compound	symmetry	case	experiment	method	remark	cell volume per atom [Å3/atom]
cubic SrPtSn	P2₁3, No. 198	-	SrPtSn (Pnma): volume = 23.97 Å³/atom (diffraction)	MACE-MPA-0 (machine-learned potential)	-	28.8
hexagonal PtBe₄Al	P6̄m2, No. 187	-	-	r²SCAN	-	11.0
HfRh3	Pm-3m	-	volume = 14.96 Å³/atom (diffraction)	BEEF-vdW	-	15.5
rhombohedral Mg₂ScUO₆	R3, No. 146	-	-	r²SCAN+U	-	11.9
rhombohedral LaPd₄Cu₂Al	R3̄m, No. 166	-	-	r²SCAN	-	16.6
tetragonal Hf₂Ir	P4/mmm, No. 123	-	-	r²SCAN	-	18.9
C4H12CoO9	Cc	-	-	r²SCAN+U+rVV10	-	8.3
tetragonal MgCdSe₂	P4/mmm, No. 123	-	-	HSE06	-	21.9
rhombohedral InZr₄N₅	R3̄m, No. 166	-	-	r²SCAN	-	14.0
triclinic C₂₀H₁₀N₄S₂	P1̄, No. 2	P = 2 GPa	-	r²SCAN+rVV10	-	9.9
rhombohedral ScPt₄Al₃	R3̄m, No. 166	-	-	r²SCAN	-	15.7
monoclinic Sc₆GeTe₅	C2/m, No. 12	-	-	r²SCAN	-	24.9
tetragonal YPt₇Sn₂P₂	I4/mmm, No. 139	-	-	r²SCAN	-	19.1
NaLi4Ag3F12	Im-3	-	-	r²SCAN	-	10.8
Ba2YInAg2S2Se4	C2/m	-	-	GGA-PBEsol	-	24.6
monoclinic Ba₂AcNpO₆	P2₁/c, No. 14	-	-	r²SCAN+U	-	18.1
trigonal CuScO	P3̄, No. 147	-	-	r²SCAN	-	13.0
monoclinic Ca₂MgUS₆	P2₁/c, No. 14	-	-	r²SCAN	-	22.6
tetragonal Ti₅WCu₂	I4/mmm, No. 139	-	-	r²SCAN+SOC	-	15.4
triclinic MgNi₂Pd₈	P1̄, No. 2	-	-	r²SCAN	-	14.4
Mg4WTe3O16	C2	-	-	r²SCAN	-	10.9
tetragonal CoAu₂Ni₂	I4mm, No. 107	-	-	GGA-PBEsol	-	13.1
orthorhombic Cs₂H₂FI₃	Fmm2, No. 42	-	-	PET-MAD-S 1.6+D3(BJ) (machine-learned potential)	-	37.9
orthorhombic C₂Si₃	Imma, No. 74	P = 3 GPa	-	MEAM (force field)	doubtful: it relaxed to a cell whose proportions differ from the given one's by over 8%	12.4
ScPd2Ge	Cmcm	-	-	r²SCAN	-	16.6
orthorhombic Ba₂Ir₂RhAuB₄	C222, No. 21	-	-	r²SCAN	-	17.8
tetragonal Ba₈SrIn₄N	I4/m, No. 87	-	-	r²SCAN	-	41.4
tetragonal Pd₃Zn₂In	P4/mmm, No. 123	-2.4% [100] uniaxial strain	-	GGA-PBEsol	-	14.9
monoclinic C₂H₆GaI₃Se	P2₁/c, No. 14	-	-	r²SCAN+rVV10	-	20.3
cubic Ti₆PtPb	F4₁32, No. 210	-	-	r²SCAN	-	17.1
antiperovskite La₃InN	Pm3̄m, No. 221	(001) biaxial strain, ε = +1.5%	unstrained La3InN (Pm-3m): volume = 26.96 Å³/atom (diffraction)	AM05	-	27.1
hexagonal LaCu₂Al₃	P6/mmm, No. 191	-	-	HSE12s	-	17.9